Simulation summary

Np3PN6 (space group Cmc21)
functional: r2SCAN
P–N nearest-neighbor distance: 1.65 angstrom
Np–N nearest-neighbor distance: 2.16 angstrom

In3GaN4 (space group Cm), holes
functional: HSE06+SOC
absolute Seebeck coefficient S(T = 900 K) at doping level N = 1e+18 cm⁻³: 691 μV K⁻¹
absolute Seebeck coefficient S(T = 900 K) at doping level N = 1e+19 cm⁻³: 556 μV K⁻¹
absolute Seebeck coefficient S(T = 900 K) at doping level N = 1e+20 cm⁻³: 362 μV K⁻¹
absolute Seebeck coefficient S(T = 900 K) at doping level N = 1e+21 cm⁻³: 184 μV K⁻¹

Mg2CoRhO6 (space group R3)
functional: r2SCAN
G: 90 GPa
Young's modulus: 235 GPa

VGeO4 (space group Pmmn)
functional: HSEsol
net magnetization: 0.2 μB/atom

MoO3 (space group P63/m), V_O defect, site 6h at 0.01 0.28 0.25
functional: r2SCAN with HSE06 band edges
remark: further charges may be stable
(1+/2+) CTL above the VBM: 1.97 eV
(1+/2+) CTL below the CBM: 2.35 eV

Ru4VNb3 (space group P4/mmm)
functional: r2SCAN
worst-axis ρ0λ: 17.4 ×10⁻¹⁶ Ω m²

Pt2SeS (space group P-4m2)
functional: HSE06
calculated band gap Eg: 1.4 eV

Ru2NdGe2 (space group I4/mmm)
functional: r2SCAN
Ru-site Vzz: 4.28 ×10²¹ V/m²
Ru-site field-gradient asymmetry parameter: 0.00
magnitude of the Ru quadrupole coupling constant: 47.6 MHz
Ru NQR frequency ν_NQR (highest line): 14.3 MHz
Ge-site Vzz: 8.03 ×10²¹ V/m²
Ge-site field-gradient asymmetry parameter: 0.00

KLiTiF6 (space group P312)
functional: r2SCAN
m*_DOS (electrons): 37 m₀
Nc at 300 K: 5.6e+21 per cm³
energy offset of the second conduction band from the first: 0.02 eV
effective mass (holes): 38 m₀
hole DOS mass mdh: 42 m₀
valence band effective density of states Nv at 300 K: 6.8e+21 per cm³

Ti2Ru3Ga (space group P4/mmm)
functional: r2SCAN
400–700 nm absorption cross section per volume of a sphere in water in the small-particle limit: 6.4 μm²/μm³
700–1350 nm absorption cross section per volume of a sphere in water in the small-particle limit: 3.5 μm²/μm³

Ni2UGe2 (space group I4/mmm)
functional: mBEEF
volume per atom: 16 Å^3/atom
measured: volume = 15.96 Å³/atom (diffraction)

Al3La2Ge (space group P-6m2)
functional: r2SCAN
plasma frequency ωp: 3.73 eV
rms band velocity at the Fermi level: 5.65 ×10⁵ m/s
ρ0λ product: 20.8 ×10⁻¹⁶ Ω m²
min. plasma freq.: 3.20 eV
highest plasma frequency ωp in any direction: 3.97 eV
ρ × λ (best axis): 18.7 ×10⁻¹⁶ Ω m²

SnIrV (space group F-43m)
functional: r2SCAN
total (electronic + ionic) dielectric constant: 44

In2Pd6B (space group P4/mmm)
functional: r2SCAN
unscreened Drude plasma energy: 3.76 eV
smallest principal Drude plasma energy ħω_p: 3.34 eV
−ε1/ε2 at 633 nm: 0.59
solar energy absorption of an opaque layer: 37 %
visible transmittance T_vis at a film thickness of 10 nm: 29 %
width of the hyperbolic region: 0.00 eV

VO2F (space group Pbam)
functional: r2SCAN+U
calculated band gap Eg: 2.1 eV

AlAg2F5 (space group Immm)
functional: LDA
remark: doubtful
hole effective mass mh* harmonically averaged over directions: 4.446 m₀

Ag2BaSe2 (space group P-3m1)
functional: HSE06+SOC
carrier concentration n = p in the undoped material at 900 K: 2.1e+15 per cm³

SnGa2SrO6 (space group R-3)
functional: r2SCAN shifted to the HSE06 gap
RI (long-wavelength limit): 1.78
ε_inf: 3.15
real part of the complex refractive index at 589 nm: 1.80
double refraction at long wavelengths: 0.050
birefringence value (Δn) at λ = 589 nm: 0.053
V-number: 45

PdCuAsO (space group P4/nmm), at 300 K
functional: r2SCAN
remark: metallic, and in good metals electrons carry most of the heat; the lattice part leaves out scattering by electrons, so may be too high
lattice thermal conductivity (κl) along [100]: 6.2 W m-1 K-1
b-direction phonon thermal conductivity kph: 6.2 W m-1 K-1
lattice thermal conductivity κl in the c direction: 1.3 W m-1 K-1

PtCa2P, (010) thin film, about 9 Å thick (on the ordered crystal's own axes), with Sr for the outermost Ca
functional: PBEsol
work function φ: 2.7 eV

ZnAgZr (space group P-62m), +1.2% shear strain between [0001] and [1-100]
functional: HSE06
density of states within about 0.2 eV of the Fermi energy: 0.606 states/eV per atom
energy relative to the unstrained structure: 0.442 meV per atom
τ_shear: 0.632 GPa

La2O3 (space group R-3)
functional: r2SCAN
mh* (ab plane): 1.8 m₀
hole eff. mass (c direction): 5.9 m₀

NaGaSe2O8 (space group C2/m)
functional: r2SCAN
magnitude of the Ga quadrupole coupling constant: 11.0 MHz
Ga NQR frequency ν_NQR (highest line): 5.71 MHz
Se-site Vzz: -6.58 ×10²¹ V/m²
Se-site field-gradient asymmetry parameter: 0.33

Lu4PbBaO8 (space group Amm2)
functional: HSE06
maximum zone-centre vibrational frequency of the computational cell: 577.8 cm^-1